Within hybrid DFT (HSE06), Ruddlesden–Popper Sr3Ti2O7 [I4/mmm, tetragonal] (carriers: electrons) (remark: or more) is found to have a largest principal electron effective mass (HSE06) of 50 m_e.

Within DFT (r2SCAN), the (111) Ta1 W1 surface [Cmmm, orthorhombic] is found to have a work function φ of 4.8 eV.

Ag2 S1 Te2 Ti1 [Cmc21, orthorhombic] was studied in DFT (PBEsol) (remark: doubtful: a reported test of magnetic order or of stability may not show what is said of it), where its highest Γ-point phonon frequency of the simulation cell equals 392.8 cm⁻¹.

The vacancy-O pair (VN–ON) in β-trisilicon tetranitride [P63/m, hexagonal] was studied in hybrid DFT (HSE06) (remark: the host may rearrange around O_N–v_N(-4); O_N–v_N(-4) may not be converged; the host may rearrange around O_N(-3); some electrons of O_N(-3) may be the host's own), where its association energy ((O_N–Va_N)^{4-} formed from O_N^{3-} + Va_N^{-}, > 0 is attractive) equals 1.01 eV.

Within r²SCAN+DMFT at 600 K with a fixed double counting, Li20 N9 Ni6 [P-62m, hexagonal] (double counting: fixed, bands: r2scan, kelvin: 600) is found to have a proportion of states on the magnetic ions at the poorer edge of the DMFT band gap, defined as 0 if the gap is absent or set by a broad band of 0.00 %.

Within r²SCAN+rVV10 with HSE06 band edges, the chalcopyrite MgGeP2(001)/tetragonal CdGeAs2(100) heterojunction (remark: not checked against measurements) is found to have a valence-band edge of MgGeP2 above that of CdGeAs2 of -0.76 eV and a conduction-band edge of MgGeP2 above that of CdGeAs2 of 0.87 eV.

In4 Ni1 Pd3 [Im-3m, cubic] was studied in hybrid DFT (HSE06) (remark: doubtful: it includes the strain energy of another functional's geometry), where its E_mix (ref. PdIn and NiIn, both Pm-3m) equals 20.70 meV/atom.

As measured, CdP2 (tetragonal) has a density of 4.19 g/cm³. CdP2 [I4122] was studied in DFT (r2SCAN), where its E above hull equals 20 meV/atom, its cohesion energy equals 2.80 eV/atom and its crystallographic density Dx equals 4.30 g/cm³.

amorphous Hf54Ti22Nb13Al11 oxide was studied in r²SCAN+rVV10 (remark: a learned potential made the glass), where its dens. equals 7.062 g/cm³, its tensile modulus equals 140.906 GPa, its avg. CN of cations equals 5.990, its avg. bond length equals 2.028 Å and its ΔEf equals -3.457 eV/atom.

Within hybrid DFT (HSE06), ordered GaP0.5Sb0.5 [Cm, monoclinic] is found to have a calculated direct gap Eg,dir of 1.081 eV.

Mg1 Pt1 Sr1 [P4/nmm, tetragonal] was studied in DFT (r2SCAN), where its partial DOS of Sr 4d states at EF per eV and Sr atom equals 0.29 and its partial DOS of Pt 5d states at EF per eV and Pt atom equals 0.10.

As measured, HgF (I4/mmm) at ambient pressure has a volume of 18.25 Å³/atom (diffraction). dimercury difluoride [I4/mmm, tetragonal] (8 GPa) was studied in r²SCAN+D3(BJ), where its atomic volume equals 16 Å3/atom.

Within DFT (r2SCAN), Fe2 Ni5 Zr2 [C2/m, monoclinic] is found to have a ΔHf of -0.3 eV/atom.

Within DFT (r2SCAN), Ag1 Pd1 Se4 [P2/c, monoclinic] is found to have a ρλ along the worst axis of 27.0 ×10⁻¹⁶ Ω m².

PbTiO3/SrZr0.5Sn0.5O3 on GdScO3(001) was studied in a dielectric-dependent hybrid + spin-orbit coupling (remark: this method failed a lab check: barrier for electrons), where its conduction-band edge of SrZr0.5Sn0.5O3 above that of PbTiO3 equals 2.69 eV.

C at the Ge position (CGe) in Ge1 Nb1 Rh1 [F-43m, cubic] (growth conditions giving the lowest defect formation energy) was studied in r²SCAN with HSE06 band edges (remark: further charges may be stable), where its midgap formation energy equals 4.51 eV.

Within DFT (r2SCAN), Ag5 Ba6 Bi1 [Immm, orthorhombic] is found to have a CIELAB lightness of 69, a CIELAB a* of 4, a color parameter b* of -7 and a chroma C* of 8.

Within HSE06 + spin-orbit coupling, hole transport in scheelite-type calcium wolframate is found to have a Seebeck coefficient S at T = 900 K and doping concentration 1e+18 cm⁻³ of 849 μV/K, a Seebeck coefficient S at T = 900 K and doping concentration 1e+19 cm⁻³ of 651 μV/K, a Seebeck coefficient S at T = 900 K and doping concentration 1e+20 cm⁻³ of 453 μV/K and a Seebeck coefficient S at T = 900 K and doping concentration 1e+21 cm⁻³ of 256 μV/K.

The (101) surface of ScCo2Si2 [I4/mmm] (ending in half a plane of Sc over Co) was studied in DFT (r2SCAN), where its γ_surf equals 2.5 J/m2.

Within DFT (r2SCAN), a neutral vacant As site (VAs) in zinc germanium diarsenide [P-4m2, tetragonal] (As-rich limit) is found to have an unrelaxed defect formation energy of 2.56 eV.

Au5 Sc4 Zn1 [P4/mmm, tetragonal] was studied in DFT (r2SCAN), where its calculated energy gap equals 0.0 eV.

C8H6O2 [P21/c] was studied in r²SCAN+rVV10, where its electron DOS effective mass equals 3.6 m_e, its Nc at 300 K equals 1.7e+20 cm⁻³, its CB1–CB2 separation equals 0.00 eV, its hole eff. mass equals 6.2 m_e, its valence band DOS mass equals 6.4 m_e and its valence-band effective DOS at 300 K equals 4.1e+20 cm⁻³.

a 4H SiC(0001)B/cubic GaN(111)A stack was studied in r²SCAN+rVV10, where its shortest distance across the interface equals 1.94 Å.

Within DFT (r2SCAN), Al2 Pd3 Zn1 [P4/mmm, tetragonal] is found to have an average Bader charge of Pd of -1.40 e, an average Bader charge of Zn of 0.43 e and an average Bader charge of Al of 1.88 e.

SrHfO3/PbTi0.5Sn0.5O3, (001) orientation, at the in-plane lattice constant of Sr0.5Pb0.5Zr0.75Hf0.25O3 was studied in a dielectric-dependent hybrid + spin-orbit coupling (remark: this method failed a lab check: barrier for electrons), where its conduction-band edge of PbTi0.5Sn0.5O3 above that of SrHfO3 equals -2.317 eV.

Ba3CrN4 [Pnma] was studied in DFT (r2SCAN), where its electric field gradient Vzz at Cr equals 1.85 ×10²¹ V/m², its EFG asymmetry (Cr) equals 0.30, its absolute value of the nuclear quadrupole coupling constant of chromium equals 6.72 MHz and its highest-frequency Cr NQR line equals 3.41 MHz.

Al2 Si2 Sr1 [P-3m1, trigonal] was studied in DFT (r2SCAN), where its avg. Bader vol. (Sr) equals 19.6 Å³, its avg. Bader vol. (Al) equals 8.8 Å³ and its avg. Bader vol. (Si) equals 38.0 Å³.

Within DFT (r2SCAN), Fe2 Nb1 Ti1 [P4/mmm, tetragonal] is found to have a plasma energy of 5.28 eV, an rms Fermi velocity ⟨v_F²⟩^(1/2) of 4.17 ×10⁵ m/s, a ρλ of 8.19 ×10⁻¹⁶ Ω m², a lowest Drude plasma frequency of 5.23 eV, a maximum Drude plasma frequency of 5.38 eV and a resistivity–mean free path product along the best axis of 8.10 ×10⁻¹⁶ Ω m².

Cd2 La2 N1 Sb2 [I4/mmm, tetragonal] was studied in PET-OMAD-S (machine-learned potential), where its atomic volume equals 25 Å3/atom.

Within DFT (PBEsol), K1 Np2 Te6 [Immm, orthorhombic] is found to have an a-axis length of 4.205 Å, a b-axis length of 6.004 Å, a lattice parameter c of 23.02 Å, a crystallographic density Dx of 7.307 g/cm³, an avg. NN distance rNN of 3.072 Å and a shortest Np–X distance (X in the first shell) of 3.054 Å.

B18 C1 Sc1 Si4 [C2/m, monoclinic] was studied in DFT (r2SCAN), where its rms displacement of Sc along the a axis at 298 K equals 0.098 Å, its rms displacement of Sc along the b axis at 298 K equals 0.105 Å, its 298 K rms displacement ⟨u_c²⟩^(1/2) of scandium atoms equals 0.099 Å, its rms displacement of Si along the a axis at 298 K equals 0.059 Å, its rms displacement of Si along the b axis at 298 K equals 0.060 Å and its 298 K rms displacement ⟨u_c²⟩^(1/2) of silicon atoms equals 0.060 Å.

Within DFT (r2SCAN), Co5 Hf6 Pt1 [Cmmm, orthorhombic] is found to have a magnetic polarization J of 0.37 T and a degree of spin polarisation at the Fermi energy of 43 %.